First-principles data

formula; space group; method; result; measured
AgCu7; P4/mmm, tetragonal; r²SCAN; "unscreened plasma energy of free electrons 8.76 eV; least unscreened plasma energy over polarisations 8.49 eV; plasmonic quality −ε1/ε2 at 633 nm 1.4; sunlight absorbed by an opaque piece 18 %; daylight through a 10 nm film 40 %; mean interband ε2 from 800 to 2500 nm 4.1"; -
Al3Pd2RhHf3; P-62m, hexagonal; r²SCAN; "unscreened plasma energy of free electrons 3.23 eV; least unscreened plasma energy over polarisations 1.73 eV; lowest plasmon 16.79 eV; sunlight absorbed by an opaque piece 46 %; daylight through a 10 nm film 18 %; width of hyperbolic range 0.21 eV"; -
MgPdPtAl; F-43m; r²SCAN; "unscreened plasma energy of free electrons 7.86 eV; lowest plasmon 16.84 eV; plasmonic quality −ε1/ε2 at 633 nm 1.6; sunlight absorbed by an opaque piece 25 %; daylight through a 10 nm film 53 %; mean interband ε2 from 800 to 2500 nm 14"; -
Rh2Mg9Ca; I41/amd, tetragonal; r²SCAN; "unscreened plasma energy of free electrons 3.40 eV; least unscreened plasma energy over polarisations 3.21 eV; lowest plasmon 10.84 eV; plasmonic quality −ε1/ε2 at 633 nm 0.83; sunlight absorbed by an opaque piece 26 %; daylight through a 10 nm film 29 %"; -
BaN4; P-1, triclinic; r²SCAN; "unscreened plasma energy of free electrons 2.61 eV; least unscreened plasma energy over polarisations 1.71 eV; lowest plasmon 3.08 eV; width of clear window above plasmon 1.55 eV; plasmonic quality −ε1/ε2 at 633 nm 0.91; sunlight absorbed by an opaque piece 43 %"; -
Al17Au3La5; I4mm, tetragonal; r²SCAN; "unscreened plasma energy of free electrons 2.16 eV; least unscreened plasma energy over polarisations 1.72 eV; lowest plasmon 13.32 eV; plasmonic quality −ε1/ε2 at 633 nm 0.13; sunlight absorbed by an opaque piece 37 %; daylight through a 10 nm film 19 %"; -
Cu5Pd6Mg; Immm, orthorhombic; r²SCAN; "unscreened plasma energy of free electrons 5.45 eV; least unscreened plasma energy over polarisations 5.34 eV; plasmonic quality −ε1/ε2 at 633 nm 0.43; sunlight absorbed by an opaque piece 37 %; daylight through a 10 nm film 25 %; width of hyperbolic range 0.00 eV"; -
SnLa4PTe2; P2/m, monoclinic; r2SCAN+rVV10; "unscreened plasma energy of free electrons 2.96 eV; least unscreened plasma energy over polarisations 2.83 eV; lowest plasmon 13.83 eV; sunlight absorbed by an opaque piece 66 %; daylight through a 10 nm film 47 %; width of hyperbolic range 0.00 eV"; -
AuBiSb; P213; r2SCAN+rVV10; "unscreened plasma energy of free electrons 4.73 eV; lowest plasmon 11.43 eV; plasmonic quality −ε1/ε2 at 633 nm 0.34; sunlight absorbed by an opaque piece 34 %; daylight through a 10 nm film 14 %; mean interband ε2 from 800 to 2500 nm 43"; -
Y3Rh7Pd2; R-3m; r²SCAN; "unscreened plasma energy of free electrons 3.60 eV; least unscreened plasma energy over polarisations 2.91 eV; lowest plasmon 9.93 eV; plasmonic quality −ε1/ε2 at 633 nm 0.39; sunlight absorbed by an opaque piece 33 %; daylight through a 10 nm film 19 %"; -
ZnAu4La2Si3; P-4m2, tetragonal; r²SCAN; "unscreened plasma energy of free electrons 4.57 eV; least unscreened plasma energy over polarisations 3.82 eV; lowest plasmon 13.23 eV; sunlight absorbed by an opaque piece 44 %; daylight through a 10 nm film 25 %; width of hyperbolic range 0.00 eV"; -
Ga7RhLa2; P-4m2, tetragonal; r²SCAN; "unscreened plasma energy of free electrons 3.30 eV; least unscreened plasma energy over polarisations 2.43 eV; lowest plasmon 13.68 eV; plasmonic quality −ε1/ε2 at 633 nm 0.19; sunlight absorbed by an opaque piece 38 %; daylight through a 10 nm film 17 %"; -
FeMnCr2; Pmmm, orthorhombic; r²SCAN; "unscreened plasma energy of free electrons 3.12 eV; least unscreened plasma energy over polarisations 2.10 eV; lowest plasmon 11.68 eV; sunlight absorbed by an opaque piece 47 %; daylight through a 10 nm film 16 %; width of hyperbolic range 0.00 eV"; -
TiSe2; P63mc, hexagonal; r2SCAN+rVV10; "unscreened plasma energy of free electrons 1.54 eV; least unscreened plasma energy over polarisations 0.22 eV; lowest plasmon 6.97 eV; interband onset 0.38 eV; plasmonic quality −ε1/ε2 at 633 nm 0.09; sunlight absorbed by an opaque piece 58 %"; TiSe2 (P-3m1): plasma energy 0.992 eV (single crystal, in the basal plane, 300 K, Drude-Lorentz fit to infrared reflectance)
MgPd3H; Pm-3m; r²SCAN; "unscreened plasma energy of free electrons 5.30 eV; lowest plasmon 16.99 eV; sunlight absorbed by an opaque piece 43 %; daylight through a 10 nm film 24 %; mean interband ε2 from 800 to 2500 nm 14"; -
Mg3Cu7Zn2; R-3m; r²SCAN; "unscreened plasma energy of free electrons 6.88 eV; least unscreened plasma energy over polarisations 6.21 eV; lowest plasmon 11.33 eV; plasmonic quality −ε1/ε2 at 633 nm 1.8; sunlight absorbed by an opaque piece 19 %; daylight through a 10 nm film 36 %"; -
V5B2As; I4/mcm, tetragonal; r²SCAN; "unscreened plasma energy of free electrons 2.78 eV; least unscreened plasma energy over polarisations 2.70 eV; lowest plasmon 22.52 eV; sunlight absorbed by an opaque piece 43 %; daylight through a 10 nm film 22 %; width of hyperbolic range 0.00 eV"; -
AlZn3Ba2; Fmmm, orthorhombic; r²SCAN; "unscreened plasma energy of free electrons 3.53 eV; least unscreened plasma energy over polarisations 2.42 eV; lowest plasmon 9.35 eV; plasmonic quality −ε1/ε2 at 633 nm 1.1; sunlight absorbed by an opaque piece 38 %; daylight through a 10 nm film 52 %"; -
CuMgSi; P4/nmm, tetragonal; r²SCAN; "unscreened plasma energy of free electrons 6.19 eV; least unscreened plasma energy over polarisations 4.88 eV; lowest plasmon 2.15 eV; width of clear window above plasmon 0.00 eV; plasmonic quality −ε1/ε2 at 633 nm 0.20; sunlight absorbed by an opaque piece 40 %"; -
NiMnScP2; I-4m2, tetragonal; r²SCAN; "unscreened plasma energy of free electrons 1.90 eV; least unscreened plasma energy over polarisations 1.49 eV; lowest plasmon 20.21 eV; plasmonic quality −ε1/ε2 at 633 nm 0.13; sunlight absorbed by an opaque piece 45 %; daylight through a 10 nm film 27 %"; -
CaZn2Ga6; P4/mmm; r²SCAN; "unscreened plasma energy of free electrons 7.28 eV; least unscreened plasma energy over polarisations 5.25 eV; lowest plasmon 13.30 eV; plasmonic quality −ε1/ε2 at 633 nm 0.83; sunlight absorbed by an opaque piece 20 %; daylight through a 10 nm film 10 %"; -
Zn2Au5Ag; Immm, orthorhombic; r²SCAN; "unscreened plasma energy of free electrons 7.46 eV; least unscreened plasma energy over polarisations 7.24 eV; plasmonic quality −ε1/ε2 at 633 nm 1.4; sunlight absorbed by an opaque piece 21 %; daylight through a 10 nm film 36 %; width of hyperbolic range 0.00 eV"; -
Ga3PtPd2Zr3; P-6, hexagonal; r²SCAN; "unscreened plasma energy of free electrons 1.61 eV; least unscreened plasma energy over polarisations 1.07 eV; lowest plasmon 15.08 eV; sunlight absorbed by an opaque piece 45 %; daylight through a 10 nm film 17 %; width of hyperbolic range 0.00 eV"; -
Ga4PdSr; Cmcm, orthorhombic; r²SCAN; "unscreened plasma energy of free electrons 4.98 eV; least unscreened plasma energy over polarisations 4.09 eV; lowest plasmon 13.26 eV; plasmonic quality −ε1/ε2 at 633 nm 0.74; sunlight absorbed by an opaque piece 28 %; daylight through a 10 nm film 21 %"; -